[r2SCAN] Hf2PtNi (space group Amm2): cell parameter a = 4.154 Å, b-axis lattice constant = 3.333 Å, unit-cell edge length c = 10.08 Å, crystallographic density Dx = 14.53 g/cm^3, mean nearest-neighbour distance = 2.689 Å
[r2SCAN] Zn3Au8 (space group C2/m) (remark: doubtful: two programs disagree under PBEsol): cell parameter a = 9.639 Å, unit-cell edge length c = 10.70 Å
[PBEsol] tetragonal Mn2Sb: cell parameter a = 3.861 Å, unit-cell edge length c = 6.199 Å; vs experimental value: a = 4.086, c = 6.57 Å (Cu2Sb type)
[r2SCAN] Cu5W (space group Amm2), biaxial ε∥ = -1.5%, (100) plane: cell parameter a = 4.306 Å, b-axis lattice constant = 2.482 Å, unit-cell edge length c = 13.67 Å, crystallographic density Dx = 11.40 g/cm^3, mean nearest-neighbour distance = 2.482 Å, minimum distance from W to its nearest neighbors = 2.482 Å
[r2SCAN] NbTi5C3N3 (space group P3m1), oxygen atom occupying a nitrogen lattice site (site 3 of 3), 1 in every 12 substituted: cell parameter a = 3.044 Å, unit-cell edge length c = 15.00 Å, avg. dopant–NN distance (6 neighbors) = 2.219 Å, per-atom volume change ΔV/V0 = 0.173 %
[r2SCAN] SnPb5S2Te4 (space group Pm), biaxial ε∥ = -3.6%, (100) plane: cell parameter a = 8.108 Å, b-axis lattice constant = 4.317 Å, unit-cell edge length c = 10.73 Å, crystallographic density Dx = 7.646 g/cm^3, mean nearest-neighbour distance = 2.965 Å, minimum distance from Pb to its nearest neighbors = 2.871 Å
[revPBE] wolframite TaInO4: cell parameter a = 4.912 Å, b-axis lattice constant = 5.917 Å, unit-cell edge length c = 5.245 Å, β = 91.45 degrees; vs experimental value: a = 4.826, b = 5.775, c = 5.155 Å (wolframite, powder XRD, on the paper's own axes)
[HSE06] GaPt2Zr2Sb (space group I-42d), under 2 GPa pressure: cell parameter a = 6.246 Å, unit-cell edge length c = 12.48 Å, crystallographic density Dx = 10.43 g/cm^3, mean nearest-neighbour distance = 2.669 Å, minimum distance from Ga to its nearest neighbors = 2.690 Å, longest Ga–neighbour distance in the first coordination sphere = 2.690 Å
[HSE06+D3] cubic perovskite ZrCaO3: cell parameter a = 4.073 Å; vs experimental value: a = 4.02 Å (diffraction)
[r²SCAN+rVV10] SnSe (space group P2_1/m): cell parameter a = 4.416 Å, b-axis lattice constant = 4.165 Å, unit-cell edge length c = 6.165 Å, crystallographic density Dx = 6.118 g/cm^3, mean nearest-neighbour distance = 2.754 Å, conventional unit-cell parameter β = 108.8 degrees; vs experimental value: SnSe (Pnma): density = 6.179 g/cm³ (273 K)
[PBE0] bixbyite-type Tm2S3: cell parameter a = 12.498 Å; vs experimental value: a = 12.449 Å (θ, Mn2O3 type)
[r2SCAN] ZnCu2GeTe4 (space group I-4), under 6 GPa pressure: cell parameter a = 5.847 Å, unit-cell edge length c = 11.63 Å, crystallographic density Dx = 6.475 g/cm^3, mean nearest-neighbour distance = 2.503 Å, minimum distance from Cu to its nearest neighbors = 2.478 Å, longest Cu–neighbour distance in the first coordination sphere = 2.499 Å; vs experimental value: ZnCu2GeTe4 (stannite, I-42m) at ambient pressure: density = 6.067 g/cm³ (300 K, X-ray)
[PBE+D3] CoPS3 (space group C2/m): cell parameter a = 5.724 Å, b-axis lattice constant = 9.907 Å, unit-cell edge length c = 6.255 Å, β = 107.95 degrees; vs experimental value: a = 5.897, b = 10.216, c = 6.664 Å (monoclinic layered, single crystal, 250 K, single-crystal neutron diffraction, on the paper's own axes)
[PBEsol] alpha-Bi2O3 (space group P2_1/c): cell parameter a = 5.853 Å, b-axis lattice constant = 8.096 Å, unit-cell edge length c = 7.423 Å, crystallographic density Dx = 9.515 g/cm^3, mean nearest-neighbour distance = 2.168 Å, conventional unit-cell parameter β = 112.4 degrees; vs experimental value: a = 5.849, b = 8.166, c = 7.51 Å (monoclinic alpha, P21/c setting, on the paper's own axes), density = 9 g/cm³ (bismite)
[PBEsol] Cu4Ni5Co (space group P4/mmm): cell parameter a = 2.470 Å, unit-cell edge length c = 17.57 Å, crystallographic density Dx = 9.402 g/cm^3, mean nearest-neighbour distance = 2.456 Å
[PBEsol] CdGeAs2 (space group Cm): cell parameter a = 7.227 Å, b-axis lattice constant = 4.180 Å, unit-cell edge length c = 7.196 Å, crystallographic density Dx = 5.429 g/cm^3, mean nearest-neighbour distance = 2.473 Å, average nearest-neighbor distance around As (CN = 4) = 2.553 Å; vs experimental value: CdGeAs2 (chalcopyrite, I-42d): density = 5.6 g/cm³ (pycnometric)